We ran r²SCAN on CrFe (space group P4/nmm) and found that its unscreened plasma frequency is 3.14 eV, its RMS Fermi velocity is 2.45 ×10⁵ m/s, its product of electrical resistivity ρ and carrier mean free path λ is 14.5 ×10⁻¹⁶ Ω m², its smallest principal plasma frequency is 0.57 eV, its plasma frequency along the direction where it is highest is 3.82 eV and its electrical resistivity times electron mean free path (ρ·λ) for transport along the best axis is 9.81 ×10⁻¹⁶ Ω m². When Bi2Cd (space group Pnnm) is calculated with r2SCAN+rVV10, the ⟨q_Bader⟩(Cd) is 0.20 e and the ⟨q_Bader⟩(Bi) is -0.10 e. When the (100) facet of InMnNi2 (space group Fm-3m) (outermost layer 2 Ni, subsurface MnIn) is calculated with r²SCAN, the work function is 4.15 eV. We ran optB88-vdW on a neutral Au vacancy in PdAu2Al6 (space group C2/m) (45-atom cell, from the pure elements) (remark: doubtful: it includes the strain energy of another functional's geometry) and found that its formation energy is 2.41 eV. We ran r²SCAN on Ga3Ir2Rh (space group P4/mmm) and found that its G-modulus is 75.4 GPa, its Young's modulus is 204 GPa, its negative ratio of transverse to axial strain is 0.35, its density is 14 g cm⁻³, its bulk modulus is 234 GPa and its universal anisotropy is 0.00. We ran r²SCAN on La2Pt3Sb (space group Fmmm) and found that its n(Sb 5s) per atom summed over filled states is 1.5, its normalized first moment of the occupied Sb 5s projected density of states about EF is -9.89 eV, its n(Sb 5p) per atom summed over filled states is 3.5 and its normalized first moment of the occupied Sb 5p projected density of states about EF is -3.27 eV. We ran PBEsol on F3O3Rb3W (space group R3) (in the K3WO3F3 lattice) and found that its frequency of the lowest Γ-point optical mode (negative values denote imaginary frequencies) is 48.15 cm^-1, its average ε∞ is 2.694, its n∞ (orientational average) is 1.641 and its birefringence (ne − no) is -0.070. We ran vdW-DF-cx on an Al_Si center in Si2Ta2Ti (space group P4/mbm) (1 of 12 replaced) and found that its density of states within about 0.4 eV of the Fermi energy is 0.326 states/eV per atom. When BaLa2SnTe2 (space group P-3m1) is calculated with the RPA on formation and cohesion (on r2SCAN's orbitals) (remark: from white Sn), the RPA-calculated E_form is -1.55 eV/atom. When O3SrTi (space group P21/m) is calculated with r2SCAN shifted to the HSE06 gap, the refractive index along the b axis at 589 nm is 1.80, the refractive index along the c axis at 589 nm is 1.83 and the RI (589 nm, ⊥ bc plane) is 1.92. When O3SrTi (Pm-3m) is measured, the refractive index is 2.264 (at 2000 nm, minimum deviation in a prism) and the refractive index is 2.41 (visible light). We ran PBEsol on Cr5Ir (space group P4/mmm) (under biaxial strain of +1.5% in the (001) plane) and found that its mean atomic volume is 11.9 Å³ per atom. We ran HSE06 on the Sc 2p3/2 photoelectron line of O6Sc3Y (space group Ia-3) and found that its core-electron binding energy (CEBE) measured from the VB top is 397.87 eV. When Cl6NaPa (space group R-3) is calculated with r2SCAN+rVV10, the mean atomic volume is 28.0 Å³ per atom. We ran r²SCAN on In4Pt3RhSr2 (space group P-4m2) and found that its G-modulus is 18.1 GPa, its Young's modulus is 50.9 GPa, its negative ratio of transverse to axial strain is 0.41, its density is 9.57 g cm⁻³, its bulk modulus is 89.2 GPa and its universal anisotropy is 0.24. When Sr2MnHfO6 (space group P4/mmm) is calculated with r2SCAN+U shifted to the HSE06 gap, the long-wavelength refractive index is 2.32, the ε∞ is 5.37, the refractive index n (λ = 589 nm) is 2.76, the long-wavelength birefringence is 0.161, the Δn(589 nm) is 0.612 and the E_onset (direct absorption, α = 1/μm) is 1.64 eV. We ran r²SCAN on Ag3Ga4 (space group C2/m) and found that its ΔEf is 0.07 eV/atom.